DFT results

| Formula | Space group | Case | Theory | Remark | Result | observed |
|---|---|---|---|---|---|---|
| MgPt<sub>4</sub>CuAl<sub>2</sub> | R-3m | - | r²SCAN | - | ρ × λ (worst axis) 9.44 ×10⁻¹⁶ Ω m² | - |
| NaZn(CO<sub>3</sub>)(OH) | Pc | - | r²SCAN | - | 2p-projected electron count per O site in the occupied bands 5.0; occupied O 2p band centre relative to the VBM -3.34 eV | - |
| ScW<sub>2</sub>Al<sub>4</sub> | I4/mmm | - | r²SCAN | - | average volume of scandium atoms by Bader partitioning 11.8 Å³; average volume of tungsten atoms by Bader partitioning 29.9 Å³; average volume of aluminum atoms by Bader partitioning 10.9 Å³ | - |
| CuGaTeSe | I2<sub>1</sub>2<sub>1</sub>2<sub>1</sub> | - | r2SCAN+rVV10 | - | calculated VBM–CBM gap 0.56 eV | CuGaTeSe (I-42d): band gap = 1.5 eV (film, optical transmittance and reflectance) |
| AgCoO<sub>2</sub> (silver cobalt oxide) | P6<sub>3</sub>/mmc | oxygen self-interstitial (O<sub>i</sub>) | r2SCAN with HSE06 band edges | further charges may be stable | E(0/2-) - E<sub>VBM</sub> 2.46 eV; E<sub>CBM</sub> - E(0/2-) 0.29 eV | - |
| CsRbNpO<sub>4</sub> | I4mm | - | r2SCAN shifted to the HSE06 gap | - | n<sub>∞</sub> 1.91; high-frequency dielectric constant 3.66; n(589 nm) 1.97; optical anisotropy Δn in the long-wavelength limit 0.002; birefringence at 589 nm 0.025; Abbe's number 23 | - |
| Ta<sub>3</sub>NbCr<sub>8</sub> | P3m1 | - | r²SCAN | - | K<sub>0</sub> 255 GPa | - |
| rhombohedral yttrium oxyfluoride | R-3m | molybdenum interstitial (Mo<sub>i</sub>), in the growth regime where the defect forms most readily | r2SCAN with HSE06 band edges | further charges may be stable | ΔH<sub>f</sub> (E<sub>F</sub> = E<sub>VBM</sub> + E<sub>g</sub>/2) 4.39 eV | - |
| FeGeSbO<sub>6</sub> | P-31c | - | r2SCAN+U | - | valence-band separation E<sub>v1</sub> − E<sub>v2</sub> within the VBM spin channel 0.02 eV | - |
| α-germanium selenide | - | - | HSE06+D3 | - | frequency of the highest optical mode at Γ calculated with the HSE06 hybrid functional, neglecting LO–TO splitting 239 cm^-1; fraction of the total IR intensity in the strongest line (HSE06) 40 %; HSE06 I<sub>IR</sub> of the most intense line 250 km/mol per formula unit; volume-normalised total infrared band strength at the HSE06 level 13.61 km/mol per Å³; HSE06 frequency of the most intense IR mode 165 cm^-1 | GeSe (gamma, hexagonal layered, P63mc): highest zone-centre phonon = 269 cm⁻¹ (Raman spectroscopy) |
| Mo3MnIr12 | P-6m2 | double counting: fixed, bands: r2scan, kelvin: 600 | r2SCAN+DMFT at 600 K with a fixed double counting, paramagnetic | - | DMFT bandgap E<sub>g</sub> in the PM phase 0.0 eV; instantaneous on-site magnetic moment m<sub>inst</sub> (DMFT) 3.26 μ_B | - |
| Nb<sub>10</sub>Ga<sub>6</sub>N | P-31m | - | r²SCAN | - | elastic constant C<sub>11</sub> 345 GPa; elastic constant C<sub>12</sub> 124 GPa; elastic constant C<sub>13</sub> 101 GPa; elastic constant C<sub>33</sub> 322 GPa; elastic constant C<sub>44</sub> 110 GPa; elastic constant C<sub>15</sub> 16.3 GPa | - |
| Cs<sub>2</sub>AgBi | Cmcm | - | HSE | - | calculated direct gap E<sub>g</sub>^dir 1.46 eV; calculated SOC-corrected band gap 1.16 eV; calculated direct gap E<sub>g</sub>,dir with spin-orbit coupling included 1.39 eV | - |
| Nb<sub>3</sub>B<sub>2</sub> | P4/mbm | temperature: 300 K | r²SCAN | - | 50% thermal conductivity accumulation frequency 168 cm^-1; 90% thermal conductivity accumulation frequency 210 cm^-1 | - |
| LaAu<sub>6</sub>Ga<sub>4</sub> | P-6m2 | - | r²SCAN | - | hyperbolic bandwidth 0.00 eV; average interband contribution to Im(ε) in the 800–2500 nm range 51 | - |
| ZrTiO<sub>4</sub> (zirconium titanate) | P2/c | zirconium self-interstitial (Zr<sub>i</sub>) | r2SCAN with HSE06 band edges | further charges may be stable | E(4+/2+) - E<sub>VBM</sub> 3.15 eV; E<sub>CBM</sub> - E(4+/2+) 1.59 eV; E(2+/+) - E<sub>VBM</sub> 3.54 eV; E<sub>CBM</sub> - E(2+/+) 1.20 eV; E(+/0) - E<sub>VBM</sub> 3.92 eV; donor ionization energy (+/0) 0.83 eV | - |
| m-Co<sub>4</sub>Al<sub>13</sub> | C2/m | - | r²SCAN | - | 3d-projected local density of states at the Fermi level per eV per cobalt atom 0.50; 3p-projected local density of states at the Fermi level per eV per aluminum atom 0.18 | - |
| Ti<sub>5</sub>Zn<sub>2</sub>In | I4/mmm | - | r²SCAN | - | cell volume per atom 16.8 A^3/atom | - |
| MnTe<sub>2</sub>S<sub>6</sub> | C2/m | - | r2SCAN+rVV10 | - | Mn RMS displacement per axis at 0 K 0.044 Å; Te RMS displacement per axis at 0 K 0.044 Å; S RMS displacement per axis at 0 K 0.056 Å | - |
| VO<sub>2</sub> (vanadium dioxide) | Fmm2 | - | rVV10 | - | cell volume per atom 10.7 A^3/atom | VO2 (P21/c): volume = 9.84 Å³/atom (diffraction) |
| SrY<sub>3</sub>Fe | Pm-3m | - | r²SCAN | - | ω<sub>p</sub> 2.94 eV; root-mean-square Fermi velocity 3.85 ×10⁵ m/s; ρλ 22.6 ×10⁻¹⁶ Ω m²; degree of transport spin polarisation 20 % | - |
| W<sub>6</sub>AlSi | Pm-3 | - | HSE | - | lowest optical-branch frequency at the BZ center (negative for an imaginary mode) 121.6 cm^-1 | - |
| IrBiSb | P2<sub>1</sub>/c | - | r²SCAN | - | ω<sub>p</sub> 1.28 eV; root-mean-square Fermi velocity 3.34 ×10⁵ m/s; ρλ 115 ×10⁻¹⁶ Ω m²; ω<sub>p</sub>,min 1.03 eV; largest principal plasma frequency 1.50 eV; best-axis ρλ 99.1 ×10⁻¹⁶ Ω m² | - |
| TbRu₂Ge₂ | I4/mmm | - | r²SCAN | 4f levels left out | calculated VBM–CBM gap 0.00 eV | - |